{"formula": "orthorhombic Re2P", "sg": "Pnma", "xc": "PBEsol", "isotropic shear modulus [GPa]": 199, "polycrystalline Young's modulus E [GPa]": 495, "Poisson's ratio (polycrystalline average)": 0.246, "single-crystal elastic constant C11 [GPa]": 677, "single-crystal elastic constant C12 [GPa]": 221, "single-crystal elastic constant C13 [GPa]": 207}
{"formula": "potassium chloride", "experiment": "shear modulus = 10 GPa (cubic, polycrystal, 293 K), Young's modulus = 25 GPa (cubic, 293 K, polycrystalline average calculated from single-crystal elastic data), Poisson's ratio = 0.279 (295 K, Voigt-Reuss-Hill average of measured elastic constants), C11 = 40.3 GPa (300 K), C12 = 6.9 GPa (cubic, single crystal, 298 K, adiabatic)", "xc": "PBE0", "isotropic shear modulus [GPa]": 9.74, "polycrystalline Young's modulus E [GPa]": 24.6, "Poisson's ratio (polycrystalline average)": 0.261, "single-crystal elastic constant C11 [GPa]": 38.9, "single-crystal elastic constant C12 [GPa]": 6.3, "single-crystal elastic constant C13 [GPa]": 6.3}
{"formula": "rock-salt YSb", "sg": "Fm-3m", "xc": "optB86b-vdW", "isotropic shear modulus [GPa]": 38.9, "polycrystalline Young's modulus E [GPa]": 94.0, "single-crystal elastic constant C11 [GPa]": 151}
{"formula": "cubic rubidium borohydride", "sg": "F-43m", "xc": "r²SCAN", "isotropic shear modulus [GPa]": 8.61, "polycrystalline Young's modulus E [GPa]": 21.4, "Poisson's ratio (polycrystalline average)": 0.245, "single-crystal elastic constant C11 [GPa]": 34.2, "single-crystal elastic constant C12 [GPa]": 3.9, "single-crystal elastic constant C13 [GPa]": 3.9}
{"formula": "rock-salt magnesium sulfide", "xc": "OFR2", "isotropic shear modulus [GPa]": 57.9, "polycrystalline Young's modulus E [GPa]": 141, "Poisson's ratio (polycrystalline average)": 0.216, "single-crystal elastic constant C11 [GPa]": 160, "single-crystal elastic constant C12 [GPa]": 43.6, "single-crystal elastic constant C13 [GPa]": 43.6}
{"formula": "Ta", "sg": "Im-3m", "experiment": "shear modulus = 70 GPa, Young's modulus = 186 GPa (wire), Poisson's ratio = 0.35 (bcc, soft annealed), C11 = 267 GPa (bcc), C12 = 161 GPa (bcc)", "xc": "HSE06", "isotropic shear modulus [GPa]": 69.0, "polycrystalline Young's modulus E [GPa]": 186, "Poisson's ratio (polycrystalline average)": 0.348, "single-crystal elastic constant C11 [GPa]": 275, "single-crystal elastic constant C12 [GPa]": 169, "single-crystal elastic constant C13 [GPa]": 169}
{"formula": "frankdicksonite (barium fluoride)", "experiment": "shear modulus = 25.1 GPa (frankdicksonite, 298 K), Young's modulus = 65.6 GPa (295 K, Hill average of single-crystal elastic constants), Poisson's ratio = 0.31 (cubic, 293 K, polycrystal average from single-crystal data), C11 = 91.99 GPa (single crystal, 298 K), C12 = 41.6 GPa (C1, single crystal, 300 K)", "xc": "r²SCAN", "isotropic shear modulus [GPa]": 25.4, "polycrystalline Young's modulus E [GPa]": 66.8, "Poisson's ratio (polycrystalline average)": 0.317, "single-crystal elastic constant C11 [GPa]": 93.7, "single-crystal elastic constant C12 [GPa]": 44.3, "single-crystal elastic constant C13 [GPa]": 44.3}
{"formula": "famatinite-type Cu3SbSe4", "experiment": "shear modulus = 19 GPa (298 K), Young's modulus = 53 GPa (298 K), Poisson's ratio = 0.3 (polycrystal, 96.6% dense, 295 K, from measured sound velocities)", "xc": "B3LYP", "isotropic shear modulus [GPa]": 25.7, "polycrystalline Young's modulus E [GPa]": 66.0, "Poisson's ratio (polycrystalline average)": 0.283, "single-crystal elastic constant C11 [GPa]": 71.3, "single-crystal elastic constant C12 [GPa]": 40.0, "single-crystal elastic constant C13 [GPa]": 40.3}